Calculated properties

BaBi2 (#63) / r2SCAN+rVV10 / calculated band gap E_g 0.0 eV
cubic CsK2Sb / HSE06 / calculated band gap E_g 1.6 eV; vs experiment: band gap = 1.0 eV (cubic, p-type photocathode)
rock salt KBr, at 6 GPa / GW (G0W0 from LDA) / calculated band gap E_g 7.6 eV; vs experiment: KBr (rock-salt, Fm-3m) at ambient pressure: band gap = 7.5 eV (approximate)
Y2PtZn (#225) / PBEsol / calculated band gap E_g 0.0 eV
TiNiSi (#216), at 15 GPa / GW (G0W0 from PBE) / calculated band gap E_g 1.2 eV
FrAcHf2O6 (Pmn21) / HSE06 / calculated band gap E_g 4.8 eV
chalcopyrite CuGaS2 / HSE06 / calculated band gap E_g 2.2 eV; vs experiment: band gap = 2.38 eV (chalcopyrite, 298 K)
cubic K2SiF6 (#225) / PBE0 / calculated band gap E_g 10.4 eV; vs experiment: optical gap = 9.6 eV (powder, 7.3 K, exciton peak in synchrotron VUV luminescence excitation spectrum)
Tl2PdI2Br4 (#139) / HSE06 / calculated band gap E_g 0.9 eV
Mn6IrGa (#187) / r²SCAN / calculated band gap E_g 0.0 eV
Nb2C3 (#220) / r²SCAN / calculated band gap E_g 0.0 eV
Fr2CdSnTe4 (#121) / HSE06 / calculated band gap E_g 1.6 eV
NaCl-type BaO / HSE06 / calculated band gap E_g 3.3 eV; vs experiment: band gap = 4.2 eV (single crystal)
LiCeNi2P2 (#164) / r²SCAN / calculated band gap E_g 0.0 eV
BaPbZr2O6 (Pmm2) / PBEsol / calculated band gap E_g 3.4 eV
ZrTiNb2N4 (I-4m2) / r²SCAN / calculated band gap E_g 0.0 eV
AgYTe2 (#113) / HSE06 / calculated band gap E_g 1.5 eV
Zr2IBr3 (Cm) / HSE06 / calculated band gap E_g 0.9 eV
CaCuSb (#194) / HSE06 / calculated band gap E_g 0.3 eV
LiCd2P2 (#139), fixed LiCu2P2 cell / r2SCAN+rVV10 / calculated band gap E_g 0.0 eV
Ca4P2O (#139) / PBEsol / calculated band gap E_g 1.2 eV
Na2LaAuO3 (#123) / HSE06 / calculated band gap E_g 2.0 eV
matlockite (PbClF) (#129) / HSE06 / calculated band gap E_g 4.5 eV; vs experiment: band gap = 5.2 eV (single crystal, reflection spectroscopy)
ScMgAsSe (#123) / HSE06+D3 / calculated band gap E_g 0.0 eV
AgCuO(100) (#95), 13.2 Å thick film / HSEsol / calculated band gap E_g 0.8 eV
HfAsPS2 (R3m) / r2SCAN+rVV10 / calculated band gap E_g 0.0 eV
Ga3P2As(100) (#44), 3.9 Å thick film / HSE06@PBE / calculated band gap E_g 2.4 eV
antiperovskite Ca3NBi (Pm-3m) / PBEsol / calculated band gap E_g 0.3 eV
Na2LiGa3I12 (I-4) / G0W0 with spin-orbit coupling / calculated band gap E_g 4.7 eV
LiBaBi (#194), fixed LiBaSb cell / GW (G0W0 from PBE) / calculated band gap E_g 0.9 eV
Ba2SbH (#166) / PBE / calculated band gap E_g 1.1 eV
InGa2AlO6 (#146), +1% strain along [1-100], no Poisson relaxation / HSE06@PBE / calculated band gap E_g 4.2 eV